Experimentally, ZrO2 (monoclinic, P21/c) has a smallest direct gap of 5.3 eV (electron energy loss spectroscopy). According to HSE06, antipolar orthorhombic ZrO2 has a calculated Eg (direct) of 5.534 eV.
According to Hartree-Fock, monoclinic AlScO3 (P2_1/m, No. 11) has a calculated Eg (direct) of 15.26 eV.
According to HSE06, Pb2SnS3 (Pmmn) (-1% biaxial strain in the (001) plane) has a calculated Eg (direct) of 1.161 eV, an E_strain of 2.334 meV/atom and a mean in-plane stress (negative in compression) of -1.379 GPa.
At the HSE06 level, trigonal PbCd2Se2Te (P3m1, No. 156) shows a calculated Eg (direct) of 1.540 eV, a direction-averaged hole mass mh (harmonic mean) of 0.441 m₀ and a median energy of optical transitions of 4.526 eV.